DFT results

Crystal & Space group & measured & Method & Remark & Result \\
\hline
PbBaF$_4$ & P4/mmm, tetragonal & - & DFT-PBEsol & - & density 6.430 g/cm3; nearest-neighbor distance averaged over all atoms 2.583 Å; mean Pb–neighbor distance (8 nearest neighbors) 2.573 Å; mean Ba–neighbor distance (8 nearest neighbors) 2.634 Å \\
Lu2CuRuO6 & #14 & - & a study of an altermagnet's splitting in HSE06 (with r²SCAN's k-mesh correction) & from a coarse k-mesh & mean altermagnetic spin-splitting energy calculated with the HSE06 hybrid functional 0.058 eV \\
La$_2$PI$_2$ & P$\bar{3}$m1, trigonal & - & vdW-DF3-opt2 & - & interlayer sliding barrier 1.52 meV/Å^2; barrier height for layer gliding (at the higher-barrier gap where there are two) 1.52 meV/Å^2 \\
Mo$_2$WTa & Fm$\bar{3}$m, cubic & - & PET-OMAD-S (machine-learned potential) & - & speed of sound (longitudinal, polycrystalline) 5.094 km s⁻¹; shear sound speed (polycrystalline) 2.539 km s⁻¹; Θ$_D$ (elastic) 337.5 K \\
MgCs$_2$I$_2$Cl$_4$ & P4/mmm, tetragonal & - & r²SCAN+rVV10 & - & density 3.33 g/cm3; energy above the convex hull of competing phases 36 meV/atom; cohesive energy per atom 3.07 eV atom⁻¹ \\
NbCaB$_4$ & P6/mmm, hexagonal & - & phonons alone in r²SCAN, at 300 K & - & electronic mean free path ℓ at room temperature calculated with r²SCAN 7.4 nm \\
Li$_3$As & P6$_3$/mmc, hexagonal & volume = 16.27 Å³/atom (diffraction) & DFT (r2SCAN) & - & mean atomic volume 15.9 Å^3/atom \\
BiAuCa & P6$_3$mc, hexagonal & BiAuCa (F-43m): volume = 26.80 Å³/atom (diffraction) & DFT (r2SCAN) & - & mean atomic volume 26.2 Å^3/atom \\
In$_5$Sb & P6/mmm, hexagonal & - & r²SCAN+rVV10 & - & formation energy from the elements 0.01 eV atom⁻¹ \\
SrPtSn2Sb & I4mm & - & DFT (r2SCAN) & - & mean atomic volume 26.7 Å^3/atom \\
GaAs with 20% GaSb, doped with 10^18.16 cm⁻³ Be, grown at 400 °C with anion share 0.55 & - & - & HSE (33% exact exchange) with PBEsol spin-orbit shift & - & acceptor binding energy 0.0185 eV \\
ZnRhHo & Pnma, orthorhombic & - & DFT (r2SCAN) & - & density 10.07 g/cm3; energy above the convex hull of competing phases -19 meV/atom; total DOS at the Fermi energy 0.41 per eV per atom \\